DFT results

We ran r2SCAN on Li5Fe4As4 (lithium iron arsenide) (P4mm) and found that its mean atomic volume is 15.5 Å³ per atom. We ran MACE-MPA-0 (machine-learned potential) on TiMoC (titanium molybdenum carbide) (R3m) and found that its mean atomic volume is 12.5 Å³ per atom. When ScAl2N3 (scandium aluminum nitride) (R3m) is calculated with r2SCAN+rVV10, the mean atomic volume is 11.0 Å³ per atom. When MgZnO2 (magnesium zinc oxide) (P-4m2) (+0.8% isotropic strain within the (100) plane) is calculated with PBE, the mean atomic volume is 12.4 Å³ per atom. We ran PBEsol on beta-NaN3 and found that its mean atomic volume is 14.6 Å³ per atom. When TiMnH7 (R3m) is calculated with PBE, the mean atomic volume is 6.1 Å³ per atom. We ran HSE06 on Sr2La2P3H (P4/mmm) and found that its mean atomic volume is 27.3 Å³ per atom. When Nb3Au2 (I4/mmm) is calculated with PBE, the mean atomic volume is 17.9 Å³ per atom. Experiment gives it a volume of 17.34 Å³/atom (diffraction). We ran r2SCAN+rVV10 on Mo2 S1 Se3 (P-6m2) and found that its mean atomic volume is 21.9 Å³ per atom. We ran optB88-vdW on SnSi3 (tin silicide) (P-4m2) (+0.75% isotropic strain within the (001) plane) and found that its mean atomic volume is 24.7 Å³ per atom. We ran r2SCAN on NiZnSb2 (nickel zinc antimonide) (P-3m1) and found that its mean atomic volume is 19.7 Å³ per atom. We ran r2SCAN on ZrMo2 Laves phase and found that its mean atomic volume is 18.3 Å³ per atom. As measured, it has a volume of 18.15 Å³/atom (diffraction). When Bi2 Cl1 Lu1 O4 (P4/mmm) is calculated with PBE, the mean atomic volume is 17.3 Å³ per atom. When it is measured, the volume is 16.18 Å³/atom (diffraction). We ran SevenNet-l3i5+D3(BJ) (machine-learned potential) on rock-salt SrTe and found that its mean atomic volume is 36.3 Å³ per atom. We ran r2SCAN+U on CdFeF6 (cadmium iron fluoride) (P-1) and found that its mean atomic volume is 13.5 Å³ per atom. We ran r2SCAN on GdThRu6B4 (gadolinium thorium ruthenium boride) (Pmmm) and found that its mean atomic volume is 13.3 Å³ per atom.